Simulation summary

formula  symmetry  case  method  remark  result  experimental value
C3H4BrN3O3Pb  Pna21  -  r²SCAN+rVV10  -  shear elastic modulus 10.2 GPa; modulus of elasticity 27.1 GPa; negative ratio of transverse to axial strain 0.33; volumetric mass density 3.78 g/cc; bulk modulus (K) 23.6 GPa; A^U 1.8  -
TlLa(SeO3)2  C2/c  -  DFT-r2SCAN  -  electric field gradient Vzz at Tl -12.5 ×10²¹ V/m²; thallium electric field gradient (EFG) asymmetry parameter 0.63; electric field gradient Vzz at La 8.91 ×10²¹ V/m²; lanthanum electric field gradient (EFG) asymmetry parameter 0.60; La quadrupolar coupling constant CQ (absolute value) 44.4 MHz; highest-frequency La NQR line 9.16 MHz  -
C8H4I2O2  C2/c  -  rev-vdW-DF2  -  electron effective mass m* 1.26 mₑ  -
(10-10)-oriented MgY4Zn2Al surface  R-3m  4.4 Å film  r²SCAN+D3(BJ)-ATM  -  E_surf 1.30 J/m2  -
Rb3La2PuSe6  C2/m  -  r²SCAN+rVV10  -  shortest Pu–Se distance 2.96 Å; shortest La–Se distance 3.02 Å; shortest Rb–Se distance 3.43 Å  -
wurtz-kesterite Li2ZnSnSe4  -  -  DFT-r2SCAN  signs depend on the cell's orientation  piezoelectric strain coefficient d11 -3.7 pC/N; piezoelectric strain coefficient d12 1.5 pC/N; piezoelectric strain coefficient d13 3.1 pC/N; piezoelectric strain coefficient d15 -1.0 pC/N; piezoelectric strain coefficient d24 1.0 pC/N; piezoelectric strain coefficient d26 7.7 pC/N  -
CuHg2AlSe4  I-4  -  r²SCAN+rVV10  -  F_vib(50 K) 25 meV per atom; F_vib(100 K) 18 meV per atom; F_vib(200 K) -9 meV per atom; F_vib(298 K) -47 meV per atom; F_vib(600 K) -207 meV per atom; F_vib(1000 K) -478 meV per atom  -
CdAg6Al  P-6m2  -  DFT-PBEsol  -  ρ(300 K) 5.5 μΩ·cm  -
Ba2Cd2As2O  I4/mmm  -  DFT-HSE06  without LO-TO splitting  maximum zone-center phonon frequency (no LO-TO splitting) 309 cm-1  -
Li3AsO4  Pmn21  at 600 K  DFT-r2SCAN  -  median mean free path of heat-carrying phonons 19 nm; median velocity of the phonons responsible for heat conduction 3.3 km/s; median heat-carrier lifetime 5.6 ps  -
Pt4Sn  I4/m  -  DFT-r2SCAN  -  hyperbolic spectral bandwidth Δ(ħω) 0.00 eV; mean imaginary part of the interband dielectric function from 800 to 2500 nm 41  -
BaHfV2O8  P-3m1  -  DFT-r2SCAN  -  shear elastic modulus 31.2 GPa; modulus of elasticity 81.6 GPa; negative ratio of transverse to axial strain 0.31; volumetric mass density 4.55 g/cc; bulk modulus (K) 69.2 GPa; A^U 0.89  -
NaErMo2O8  I-4  -  r²SCANh  -  volumetric mass density 5.75 g/cc; formation energy ΔEcp relative to the most competing phases -26 meV per atom  NaErMo2O8 (tetragonal, I41/a): density 5.59 g/cm³ (theoretical density from crystal structure)
HfSc3Co2  Fmm2  -  DFT-r2SCAN  -  volumetric mass density 6.527 g/cc; mean nearest-neighbor separation 2.650 Å; mean bond length at the Sc site for 4-fold coordination 2.718 Å; mean bond length at the Hf site for 4-fold coordination 2.616 Å  -
Ag2Al2Te3Se  C2  -  r²SCAN with spin–orbit coupling  -  electrical conductivity per relaxation time σ/τ of the undoped material in its most conductive direction at 900 K 0.00030 ×10¹⁸ per Ω m s; σ2/τ (undoped, 900 K) 0.00029 ×10¹⁸ per Ω m s; lowest principal conductivity over scattering time at 900 K without doping 0.00028 ×10¹⁸ per Ω m s  -
Cs3SmF6  C2/m  -  DFT-r2SCAN  4f levels left out  E_above_hull 17 meV per atom; volumetric mass density 4.48 g/cc  -
SrMnPF  P4/nmm  at 600 K  DFT-r2SCAN  -  cubic anharmonicity of the forces at classical thermal amplitudes as a percentage of the harmonic term 28; Γ_4ph as a percentage of Γ_total for heat-carrying phonons 12; coherences' conductivity κC as a percentage of total lattice thermal conductivity 4  -
Ni5Ge  C2/m  -  DFT-r2SCAN  metallic, and in good metals electrons carry most of the heat  B/G ratio 2.57; longitudinal sound velocity vL 5.86 km/s; transverse sound velocity 2.96 km/s; mean sound velocity vm 3.32 km/s; θ_Debye 447 K; minimum lattice contribution to the thermal conductivity 1.3 W/m·K  -
Ag6InAl  P4/mmm  Pt_Ag center (next to 8 Ag, 2 Al and 2 In), 1 in 24  DFT-r2SCAN  -  ΔE_sub -0.93 eV  -
Sc3Te2Se  P-3m1  -3% uniaxial strain along [0001]  DFT-HSE06  -  lowest zone-centre optic mode frequency (negative when imaginary) 99.43 cm-1  -
HfTi2MnCo8  R3m  -  DFT-r2SCAN  -  Hf 5d partial density of states at the Fermi level per eV per Hf atom 0.47; Ti 3d partial density of states at the Fermi level per eV per Ti atom 0.73; Mn 3d partial density of states at the Fermi level per eV per Mn atom 0.25; Co 3d partial density of states at the Fermi level per eV per Co atom 0.76  -
β-Ga2O3  C2/m  Pb on Ga's site, site 4i at 0.34 0 0.19  DD-RSH-CAM  further charges may be stable  transition level (-/+) above Ev 4.53 eV; transition level (-/+) below Ec 1.20 eV  -
Cr2P  P-62m  -  r²SCAN with spin–orbit coupling  -  MAE/V 0.45 MJ/m³; magnetocrystalline anisotropy (MCA) 0.056 meV per magnetic atom; μ₀H_K 3.9 T; hardness parameter κ 2.58; upper limit of the energy product 17 kJ/m³; spin-only magnetisation 0.29 T  -
Cu2GeS3  Imm2  -  DFT-PBEsol  -  ΔHf -0.37 eV/atom  Cu2GeS3 (Cc): formation enthalpy -213.7 kJ/mol, or -0.3691 eV/atom (298 K, EMF with Cu4RbCl3I2 solid electrolyte)
RbGeAs  R3m  -  r²SCAN+rVV10  -  mh* (ab plane) 1.0 mₑ; hole eff. mass (c direction) 0.13 mₑ  -
Cs4NaCuO2Se  P4/mmm  -  DFT-r2SCAN  -  Eg (r2SCAN, no SOC) 1.24 eV  -
CaAg6Sn2  P4/mmm  -  DFT-r2SCAN  -  CIELAB lightness 82; redness (a*) -3; colour coordinate b* 4; chroma (C*ab) 5  -
NbAsO4  Pnna  -  DFT-r2SCAN  -  average Bader volume of Nb 9.1 Å3; average Bader volume of As 16.0 Å3; average Bader volume of O 13.9 Å3  -
Sc3Ir2Sn3  P-62m  -  DFT-r2SCAN  -  n(Sc 3d) per atom summed over filled states 1.9; EF-referenced center of mass of the occupied Sc 3d partial DOS -2.37 eV; n(Ir 5d) per atom summed over filled states 8.1; EF-referenced center of mass of the occupied Ir 5d partial DOS -2.68 eV; n(Sn 5s) per atom summed over filled states 1.4; EF-referenced center of mass of the occupied Sn 5s partial DOS -7.76 eV  -
NiPtCl6  P-31c  -  r²SCAN+U+rVV10  -  electron effective mass m* 4.60 mₑ  -
LaY2Pd4Ga2  C2/m  -  DFT-r2SCAN  -  ΔHf -0.88 eV/atom  -
φ-AgIn2  I4/mcm  -3% biaxial strain in the (001) plane  DFT-r2SCAN  doubtful: the k-mesh, or the interpolation on it, may be too coarse  lattice parameter along the a axis 6.647 Å; c lattice constant 5.929 Å; shortest Ag–X distance (X in the first shell) 2.910 Å; maximum first-shell Ag–neighbour separation r_max 2.964 Å; strain perpendicular to the (001) plane 3.373 %  unstrained AgIn2 (CuAl2 type, I4/mcm): a = 6.883, c = 5.615 Å